{"compound": "Zr4Ni4Pb3Bi", "space_group": "P-43m, No. 215", "method": "isotropic Eliashberg theory in PBEsol", "superconducting transition temperature from isotropic Eliashberg theory [K]": 0.0}
{"compound": "Ba2Al2GeSi", "space_group": "P-6m2, No. 187", "method": "isotropic Eliashberg theory in PBEsol", "superconducting transition temperature from isotropic Eliashberg theory [K]": 4.1}
{"compound": "Zr2Al3", "space_group": "Fdd2, No. 43", "method": "isotropic Eliashberg theory in PBEsol", "superconducting transition temperature from isotropic Eliashberg theory [K]": 0.0}
{"compound": "BiPdTe", "space_group": "P3m1, No. 156", "method": "isotropic Eliashberg theory in PBEsol", "superconducting transition temperature from isotropic Eliashberg theory [K]": 2.2, "measured": "BiPdTe (P213): superconducting temperature = 1.2 K"}
{"compound": "BaAl5", "space_group": "P6/mmm, No. 191", "method": "isotropic Eliashberg theory in PBEsol", "superconducting transition temperature from isotropic Eliashberg theory [K]": 0.9}
{"compound": "CaYMg2", "space_group": "Fm-3m, No. 225", "method": "isotropic Eliashberg theory in PBEsol", "superconducting transition temperature from isotropic Eliashberg theory [K]": 0.0}
{"compound": "LuYHg2", "space_group": "Fm-3m, No. 225", "method": "isotropic Eliashberg theory in PBEsol", "superconducting transition temperature from isotropic Eliashberg theory [K]": 0.6}
{"compound": "YCuSn", "space_group": "P6_3mc, No. 186", "method": "isotropic Eliashberg theory in PBEsol", "superconducting transition temperature from isotropic Eliashberg theory [K]": 0.0}
{"compound": "Ti3AlH", "space_group": "Pm-3m, No. 221", "method": "isotropic Eliashberg theory in PBEsol", "superconducting transition temperature from isotropic Eliashberg theory [K]": 3.1}
{"compound": "Rh4InAs3", "space_group": "Imm2", "method": "isotropic Eliashberg theory in r²SCAN", "superconducting transition temperature from isotropic Eliashberg theory [K]": 0.0}
{"compound": "Cu2Sb", "space_group": "P4/nmm, No. 129", "method": "isotropic Eliashberg theory in PBEsol", "superconducting transition temperature from isotropic Eliashberg theory [K]": 0.0, "measured": "superconducting temperature = 0.085 K (roughly)"}